First-principles data

According to r2SCAN, CaTi(BO$_3$)$_2$ (R-3, rhombohedral) has an average Ca Bader charge of 1.67 e, an average Ti Bader charge of 2.43 e, an average B Bader charge of 2.42 e and an average O Bader charge of -1.49 e.
At the r2SCAN level, HfCu3Si2 (C2/m) shows a colour parameter L* of 76, a CIELAB a* (+ red, − green) of 0.00, a color parameter b* of -1 and a CIELAB chroma of 1.
At the r²SCAN+rVV10 level, (ClO2)BF4 (Cc) shows an atomic volume of 12.4 A^3/atom. In experiments on it, the volume is 14.11 Å³/atom (diffraction).
According to r²SCAN+rVV10, Na$_2$Cd$_3$Br$_8$ (C2/m, monoclinic) has an average Na Bader charge of 0.87 e, an average Cd Bader charge of 1.09 e and an average Br Bader charge of -0.63 e.
At the r2SCAN level, GaRuO4 (P21/c) shows an average self-force constant of Ga of 224 N/m, an average self-force constant of Ru of 540 N/m and an average self-force constant of O of 236 N/m.
At the r2SCAN level, Y$_3$Ni$_4$Ga$_2$ (C2/m, monoclinic) shows an average QTAIM atomic volume of Y of 16.2 Å3, an average QTAIM atomic volume of Ni of 18.2 Å3 and an average QTAIM atomic volume of Ga of 18.8 Å3.
At the r2SCAN level, Rb$_2$CaMn$_2$Te$_4$ (C2/m, monoclinic) shows a maximum local spin moment of 4.301 Bohr magnetons.
At the r2SCAN level, the (011) face of Ba$_3$Si$_2$B$_6$O$_{16}$ (P-1, triclinic) (terminated by a half-occupied layer of Ba over B, from the bulk band edges) shows a surface electron affinity of -1.08 eV.
At the rev-vdW-DF2 level, cobalt triphosphide (Im-3, cubic) shows a calculated E$_g$ of 0.00 eV. In experiments on it, the band gap is 0.43 eV (skutterudite, 298 K).
At the r2SCAN level, ZrTi2Au (P42/mmc) shows a principal EFG component V$_{zz}$ at the Zr site of 18.0 ×10²¹ V/m², a η$_Q$(Zr) of 0.00, a Zr NQCC (absolute value) of 76.6 MHz, a highest pure quadrupole resonance frequency of zirconium of 23.0 MHz, a principal EFG component V$_{zz}$ at the Ti site of 1.43 ×10²¹ V/m² and a η$_Q$(Ti) of 0.48.
According to r²SCAN+rVV10 shifted to the HSE06 gap, TlCaSeCl (R3m, rhombohedral) has a n(0) of 2.26, a high-frequency dielectric constant of 5.10, a refractive index n (λ = 589 nm) of 2.39, a double refraction at long wavelengths of 0.009, a 589 nm birefringence of 0.002 and an Abbe number (ν$_d$) of 12.
According to r2SCAN, CuMg14AlO16 (Pmmm) has an average Cu Bader charge of 0.62 e, an average Mg Bader charge of 1.74 e, an average Al Bader charge of 2.57 e and an average O Bader charge of -1.73 e.
At the r2SCAN level, ZnTa2Se6 (P42/mnm) shows an atomic volume of 23.5 A^3/atom.
At the rev-vdW-DF2 level, YMoN3 (Cmcm) shows a calculated E$_g$ of 0.63 eV.
At the r²SCAN+rVV10 level, C$_{12}$H$_{21}$N$_2$NaS (P-1, triclinic) shows a C$_{44}$ of 4.9 GPa, a C$_{55}$ of 6.2 GPa, a C$_{66}$ of 5.5 GPa, a C$_{14}$ of -0.6 GPa, a C$_{15}$ of 0.4 GPa and a C$_{16}$ of -0.8 GPa.
According to r2SCAN, the (10-10) surface of BaAl(BO3)F2 (P-62c) (ending in half a plane of Ba over O, from the bulk band edges) has a surface ionization potential (IP) of 6.23 eV.
According to HSE06, niobyl phosphate (Cc, monoclinic) has a calculated direct gap E$_g$^dir of 4.96 eV and a bandgap calculated with spin–orbit coupling (SOC) of 4.82 eV.
At the HSE06 + SOC level, electrons in Cu4CdZnSn2S8 (P-42m) shows a maximum PF/τ at 300 K of 1.6 ×10¹⁰ W/(m K² s), a maximum PF/τ at 600 K of 5.6 ×10¹⁰ W/(m K² s) and a maximum PF/τ at 900 K of 13 ×10¹⁰ W/(m K² s).
At the r²SCAN+rVV10 level, Pa-3 CoS$_2$(100) grown on Fm-3m Co$_2$FeAl(100) shows a work of separation of 2.83 J m-2, a shortest interatomic distance across the interface of 2.12 Å and a junction contact potential of 0.730 eV.
At the r²SCAN+rVV10 level, Pb$_2$AsI (R-3m, rhombohedral) shows a plasma frequency ω$_p$ of 0.67 eV, a r.m.s. Fermi speed of 4.32 ×10⁵ m/s, a ρ$_0$ × λ of 502 ×10⁻¹⁶ Ω m², a lowest plasma frequency ω$_p$ of 0.52 eV, a maximum plasma energy ħω_p of 0.74 eV and a product of bulk resistivity and mean free path (ρ$_{0λ}$) along the optimal axis of 441 ×10⁻¹⁶ Ω m².
According to rev-vdW-DF2, HfMoPtS$_6$ (P3m1, trigonal) has a calculated E$_g$ of 0.00 eV.
At the r²SCAN + SOC level, K$_3$La$_3$ZrSe$_8$ (R-3m, rhombohedral) shows a spin splitting of the valence band of 0.00 meV, a valence-band spin-splitting coefficient α of 0.00 eV Å, a conduction band spin-splitting energy of 0.00 meV and a spin-splitting parameter α of the conduction band of 0.00 eV Å.
According to r2SCAN, CeRhAsO (P4/nmm) has a closest Ce–O contact distance of 2.35 Å and a closest Rh–As contact distance of 2.44 Å.
According to r2SCAN, LiAgPb2F6 (R-3) has an average QTAIM atomic volume of Li of 2.9 Å3, an average QTAIM atomic volume of Ag of 18.8 Å3, an average QTAIM atomic volume of Pb of 22.1 Å3 and an average QTAIM atomic volume of F of 13.5 Å3.